According to r2SCAN+rVV10, trigonal HfS$_2$(0001)/tetragonal MgF$_2$(100) has an interfacial work of separation of 0.202 J/m2, a smallest cross-interface atomic separation of 3.04 Å and a dipole potential step across the interface of -0.266 eV. At the r2SCAN meta-GGA level, a (0 0 1) slab of Cl$_4$GaLi (#14) (2 Cl termination above Li, from the bulk band edges) shows a surface ionization potential (IP) of 8.24 eV. According to r2SCAN meta-GGA, MgPbSSe (#123) (constrained to the MgCdSSe lattice) has an average nearest-neighbor distance of 2.737 Å and a mean Pb-site bond distance (CN = 6) of 2.742 Å. At the r2SCAN meta-GGA level, Mg2WO5 (Cmcm) shows an energy separation ΔE to the next valence band of 0.25 eV. According to r2SCAN+rVV10, AsCrS$_3$ (#62) (at a temperature of 300 K) has a phonon thermal conductivity in the a direction inside one 100 nm grain of 1.5 W m-1 K-1, a κ$_L$ ∥ b (within one 100 nm grain) of 12 W m-1 K-1 and a lattice contribution to the thermal conductivity along c within one grain of size 100 nm of 0.89 W m-1 K-1. According to r2SCAN+rVV10, Ba2AgAu3Bi4 (P-4m2) has a formation energy of -0.54 eV atom⁻¹. According to r2SCAN with HSE06 band edges, the selenium vacancy in AlBCu$_2$Se$_4$ (#82) has a (+2/0) charge transition level above the VBM of 0.45 eV, a (+2/0) charge transition level below the CBM of 2.19 eV, a (0/-1) charge transition level above the VBM of 1.29 eV, a (0/-1) charge transition level below the CBM of 1.34 eV, a (-1/-2) charge transition level above the VBM of 1.87 eV and a (-1/-2) charge transition level below the CBM of 0.77 eV. According to HSE06 hybrid DFT, Al$_{10}$Ba$_3$GeO$_{20}$ (#12) has a calculated direct band gap of 6.38 eV and a calculated E$_{gap}$ with SO coupling of 6.27 eV. According to r2SCAN meta-GGA, Al$_{0.61}$B$_{0.33}$Si$_{0.06}$O$_x$N$_y$ glass (N/(N+O) = 0.39) (remark: a learned potential made the glass) has a static dielectric constant of 7.553. According to HSE06 hybrid DFT, interstitial Cu in amorphous InGaZnO4 (mean over sites) (remark: this method failed its lab check; a learned potential made the glass) has a (+3/+2) charge transition level above the VBM of 0.29 eV, a (+3/+2) charge transition level below the CBM of 2.40 eV, a (+2/+1) charge transition level above the VBM of 2.04 eV and a (+2/+1) charge transition level below the CBM of 0.65 eV. According to SevenNet-0 (machine-learned potential), AgAl$_3$Cu$_4$ (#156) (remark: without LO-TO splitting) has a highest-frequency Γ mode without LO–TO splitting of 334 cm-1. At the r2SCAN meta-GGA level, IrPt$_6$Zn (#12) shows a zz component of the Zn electric-field-gradient tensor in its principal axis system of -0.29 ×10²¹ V/m², a Zn-site field-gradient asymmetry parameter of 0.15, an unsigned quadrupole coupling constant (QCC) of Zn of 0.858 MHz and a highest NQR transition frequency for Zn of 0.256 MHz. According to HSE06 hybrid DFT, a fluorine atom occupying a sulfur lattice site in AlCuSSe (#24) has a (+1/-1) charge transition level above the VBM of 1.92 eV and a (+1/-1) charge transition level below the CBM of 0.71 eV. According to r2SCAN meta-GGA, MgS$_4$Zn$_3$ (#215) has a mean energy of the longitudinal polar phonons of 44 meV. According to DFT (PBEsol), LaNbCo4 (F-43m) has a formation energy of 0.06 eV atom⁻¹. According to r2SCAN meta-GGA, BaCaN$_3$Re (#194) has an energy above hull (E$_{hull}$) of 0.0 meV per atom, a cohesive energy of 5.32 eV atom⁻¹, a ρ of 5.87 g/cm³ and a DFT+SOC formation energy of -0.972 eV atom⁻¹. At the r2SCAN meta-GGA level, a (1 0 9) slab of Co$_2$FePd$_3$ (#123) shows a surface energy per unit area of 1.96 J/m2. According to r2SCAN meta-GGA, Al$_2$GaTi (#123) has a real part ε$_1$ of the complex permittivity for 633 nm light of 5.9 and an Im(ε) at 633 nm of 15. At the r2SCAN+rVV10 level, γ-nitrogen (N) shows a calculated energy band gap of 7.47 eV. In the lab, N2 (Pa-3) shows an optical gap of 8.5 eV (film, 6 K, VUV absorption). At the r2SCAN+rVV10 level, amorphous Si44B35Al21 oxide (remark: a learned potential made the glass) shows a mass density of 2.098 g/cm³, a Young's modulus of 54.372 GPa, a mean cationic coordination number ⟨CN⟩ of 3.711, an average bond length of 1.581 Å and a formation energy of -2.836 eV atom⁻¹. At the HSE06 hybrid DFT level, PbSnWO6 (P-31c) shows a calculated energy band gap of 2.48 eV. At the HSE06 hybrid DFT level, Hf on Si's site next to a vacancy of O in alpha-quartz SiO2 (P3221) (remark: shallow levels aren't counted) shows a most negative stable charge state of -1 e. At the MACE-MPA-0 (machine-learned potential) level, HfTi2Mo (Immm) (on the lattice of HfTi2Cr) shows a frequency of the lowest Γ-point optical mode (negative values denote imaginary frequencies) of 111.1 cm-1. At the r2SCAN meta-GGA level, Nb6V5Ni (Immm) shows a bulk modulus of 183 GPa.